When monoclinic Mg5Ni in #12 is calculated with r2SCAN, the calculated band gap is 0.00 eV.

When 2H-WTe2 in P63/mmc is calculated with HSE06, the calculated band gap is 1.15 eV. Experimentally, WTe2 (1T' monolayer, Pmn21) has a band gap of 0.06 eV (monolayer, film, doped, ARPES).

We ran HSE06 on cubic Ca6MnO8 in #225 and found that its calculated band gap is 3.79 eV.

We ran r2SCAN on rhombohedral SrY(BO3)2 in #148 and found that its calculated band gap is 0.00 eV.

When monoclinic RaCmF5 in #15 is calculated with r2SCAN, the calculated band gap is 4.84 eV.

When BaSr5Au4Zn4As8 in C2/m (at 1.5 GPa) is calculated with HSE06, the calculated band gap is 0.00 eV.

We ran HISS on hexagonal ordered ZrPtGa0.5Al0.5 in #187 and found that its calculated band gap is 0.00 eV.

When tetragonal MgMnSe2 in #115 (under 6 GPa pressure) is calculated with HSE06, the calculated band gap is 2.26 eV.

When cubic ordered Na1.75Li0.25Te in #215 is calculated with r2SCAN, the calculated band gap is 2.76 eV.

We ran PBE0 on tetragonal Ba2Cu3O4Cl2 in #139 and found that its calculated band gap is 2.86 eV.

We ran PBEsol on orthorhombic MoRu3 in #25 (uniaxial strain ∥ [010]: +2%, transverse dimensions constant) and found that its calculated band gap is 0.00 eV.

When monoclinic K2HfCl8 in #12 is calculated with HSE06, the calculated band gap is 4.40 eV.

We ran HSE06+D3(BJ) on rhombohedral Sr3Bi2Se4Te2 in #166 (lattice parameters set to Sr3Bi2S4Te2 values) and found that its calculated band gap is 1.06 eV.

We ran HSE06+D3 on trigonal WBSe3 in #164 and found that its calculated band gap is 1.48 eV.

When B2 ErZn is calculated with r2SCAN (remark: 4f levels left out), the calculated band gap is 0.00 eV.

We ran HSEsol on rhombohedral Y2O3 in #167 and found that its calculated band gap is 6.00 eV. Measurements on Y2O3 (Ia-3) find a band gap of 5.6 eV (approximate).

When chalcopyrite CdGeP2 in #122 is calculated with HSEsol, the calculated band gap is 1.77 eV. As measured, CdGeP2 (I-42d) has a band gap of 1.72 eV (chalcopyrite, 300 K, direct, undoped).

When CuCN in P6mm (on the lattice of AuCN) is calculated with evGW0@r²SCAN, the calculated band gap is 2.53 eV.

When Pb5SSe3Te in I4mm (-2.25% uniaxial strain along [001], other dimensions held) is calculated with revTPSS, the calculated band gap is 0.32 eV.

When hexagonal LuAlCO in #186 is calculated with r2SCAN, the calculated band gap is 1.71 eV.

We ran HSE06 on C18H15NO6 in P-1 and found that its calculated band gap is 3.65 eV.

We ran HSE06 on monoclinic Cu2CdSiS2Se2 in #5 (shear strain of +0.75% between the [100] and [010] directions) and found that its calculated band gap is 1.88 eV.

When C10H8CaO11Zn in P2/c is calculated with HSE06, the calculated band gap is 4.00 eV.

When cubic Mg4Hf4Cu3AgIn4 in #215 is calculated with PBEsol, the calculated band gap is 0.00 eV.